Compound, Space group, System, measured, Functional, Remark, Result
tetragonal Ru4Cs3P4, No. 99, without spin polarization, -, r2SCAN+rVV10, -, mass density 5.44 g/cm³; E_coh 4.55 eV/atom; density of states at the Fermi energy 0.506 per eV per atom
monoclinic LuYCl6, No. 5, -, -, PBE+D3(BJ), doubtful, effective mass of electrons 1.24 m0
beta-MnNaO2, -, -, -, r2SCAN+U, -, E_hull after complete Na extraction 193 meV atom⁻¹
cubic ordered Mg0.75Cd0.25Te, No. 215, -, -, r2SCAN, -, hole effective mass (harmonic mean over directions) 0.398 m0; excess enthalpy over a mechanical mixture of F-43m CdTe and F-43m MgTe 1.167 meV atom⁻¹
trigonal CoLiS2, No. 164, carriers: holes, -, "full matrix elements in PBEsol, on HSE06's bands", -, hole mobility μ_h (full matrix elements) 280 cm² V⁻¹ s⁻¹
rhombohedral HBO2, No. 146, -, HBO2 (P21/c): volume = 8.87 Å³/atom (diffraction), r2SCAN+rVV10, -, volume per atom 7.3 A^3/atom
hexagonal TiHf2B6, No. 194, -, -, r2SCAN, -, mass density 9.15 g/cm³; energy relative to competing phases 22 meV atom⁻¹; E_coh 7.12 eV/atom; density of states at the Fermi energy 0.10 per eV per atom
rhombohedral WHfCSi, No. 160, uniaxial strain ε = -1% along [1-100], -, MACE-MPA-0 (machine-learned potential), -, volume per atom 14.0 A^3/atom
tetragonal MnLaSiF, No. 123, -, -, r2SCAN, -, maximum local magnetic moment 3.51 Bohr magnetons; magnetization 0.00 T; Fermi-level spin polarization magnitude 0.0 %; energy of the lowest non-ferromagnetic order relative to the ferromagnetic state -142 meV per magnetic atom
alpha-cristobalite SiO2, No. 92, at 6 GPa, "SiO2 (P41212) at ambient pressure: volume = 14.27 Å³/atom (296 K, diffraction)", PBEsol, -, volume per atom 11.5 A^3/atom
V2F5, C2/c, -, -, r2SCAN+U, -, mass density 3.86 g/cm³; density of states at the Fermi energy 0.439 per eV per atom
3R-NbSe2, -, "2D slab, 1L nanosheet", -, LDA, -, cleavage energy 0.31 J/m2
Ba2NBr, R-3m, -, -, HSE06@PBE, -, calculated smallest direct gap 2.072 eV
rock-salt SrS, No. 225, (001) plane strained biaxially by +1.5%, unstrained SrS (Fm-3m): volume = 27.27 Å³/atom (diffraction), PBEsol, -, volume per atom 27.3 A^3/atom
cubic InB3N4, No. 215, -, -, GFN1-xTB (tight binding), -, lowest Γ-point phonon frequency excluding acoustic modes (imaginary reported as negative) 252.1 cm⁻¹
TbAgTe2, P-421m, -, -, HSE06, 4f levels left out, calculated E_g^dir 1.46 eV